layered perovskite Sr₂IrO₄ by r2SCAN -> modulus of hydrostatic compression at a temperature of 300 K 136 GPa, constant-pressure heat capacity at 300 K 149.8 J/(mol K), gravimetric heat capacity (T = 300 K) 0.347 kJ/(kg K), electronic part of the specific heat 2.1 J/(mol K) [expt.: bulk modulus 162 GPa (20 K, synchrotron powder XRD in a diamond anvil cell with helium)]
Ruddlesden–Popper Sr3Ti2O7 [I4/mmm] by r2SCAN -> modulus of hydrostatic compression at a temperature of 300 K 143 GPa, constant-pressure heat capacity at 300 K 254 J/(mol K), gravimetric heat capacity (T = 300 K) 0.540 kJ/(kg K)